{"compound": "PtCuAl", "space_group": "#156", "method": "PET-OMat-S (machine-learned potential)", "bulk modulus B [GPa]": 144}
{"compound": "IrPd₃", "space_group": "#221", "method": "GGA-PBE", "density of states within about 0.4 eV of the Fermi energy [states/eV per atom]": 1.503, "Γ-point frequency of the computational cell's topmost phonon branch [cm-1]": 217.1, "ΔH_mix from the Fm3̄m end members Pd and Ir [meV/atom]": 139.8}
{"compound": "Na₃Ni₂RuO₆", "space_group": "#12", "method": "r2SCAN+U", "volumetric mass density [g/cc]": 5.06, "decomposition energy ΔE_d (compound minus competing phases) [meV/atom]": -21}
{"compound": "La₂BrCl₂", "space_group": "#12", "method": "r2SCAN with spin-orbit coupling", "r2SCAN spin splitting at the valence band maximum [meV]": 0.000, "r2SCAN Rashba coefficient α_R at the valence band maximum [eV Å]": 0.00, "conduction-band-edge spin splitting calculated with r²SCAN [meV]": 0.000, "Rashba parameter at the conduction band minimum (r2SCAN) [eV Å]": 0.00, "r2SCAN VBM valley splitting [meV]": 0.000}
{"compound": "wurtzite MgS", "method": "r2SCAN0", "calculated E_g^dir [eV]": 5.641}
{"compound": "KNaAs2H4", "space_group": "C2/c", "method": "r2SCAN+rVV10", "volumetric mass density [g/cc]": 2.48, "decomposition energy ΔE_d (compound minus competing phases) [meV/atom]": 31, "cohesive energy (E_coh) [eV per atom]": 2.44}
{"compound": "SrZnBiSb", "space_group": "#139", "method": "r2SCAN+rVV10", "magnetic moment per atom [μB per atom]": 0.00}
{"compound": "Janus PtSSe", "space_group": "P3m1", "system": "sheet, 4 layers", "method": "PBE+D3(BJ)", "energy of cleavage [J/m²]": 0.76}
{"compound": "MnCo₄GaAl₄", "space_group": "#166", "method": "r²SCAN", "calculated bandgap energy [eV]": 0.00}
{"compound": "cinnabar (HgS)", "space_group": "#154", "method": "r2SCAN+rVV10", "atomic volume [A^3/atom]": 23.8, "expt.": "volume 23.55 Å³/atom (diffraction)"}
{"compound": "ZnO", "system": "(0001) in-plane biaxial strain of -0.75%", "method": "GLLB-SC", "effective mass of electrons [m_0]": 0.24, "expt.": "unstrained ZnO (wurtzite, P63mc): electron mass 0.28 m_e (isotropic)"}
{"compound": "Zn2SSe", "space_group": "P-4m2", "system": "+4.5% biaxial strain in the (001) plane", "method": "Stillinger-Weber (force field)", "atomic volume [A^3/atom]": 22.3}
{"compound": "TiMoC", "space_group": "I41md", "method": "r²SCAN", "E_f [eV per atom]": -0.47}
{"compound": "KGe₂Cl₅", "space_group": "#140", "method": "r2SCAN+rVV10", "volumetric mass density [g/cc]": 2.95, "decomposition energy ΔE_d (compound minus competing phases) [meV/atom]": 8, "cohesive energy (E_coh) [eV per atom]": 3.27}
{"compound": "KYPd₂P₂", "space_group": "#194", "method": "a learned potential, harmonic, on a structure that the potential relaxed and DFT didn't", "minimum optical mode frequency at Γ from a machine-learning force field (MLFF, imaginary modes negative) [cm-1]": 29, "maximum phonon frequency at Γ from a machine-learned interatomic potential (no NAC) [cm-1]": 328, "minimum phonon frequency over cell-doubling q-points with a machine-learned interatomic potential (negative values denote imaginary frequencies) [cm-1]": 19, "largest imaginary phonon frequency from a machine-learning potential (given as negative, 0 if none) [cm-1]": 0, "highest phonon frequency from a machine-learned interatomic potential [cm-1]": 343, "⟨ω_ph⟩ (ML potential) [cm-1]": 165}
{"compound": "Ga₆Te₃Se₂S", "system": "sheet, +3% in-plane biaxial strain", "method": "DFT-LDA", "remark": "doubtful", "VBM depth below vacuum [eV]": 5.70}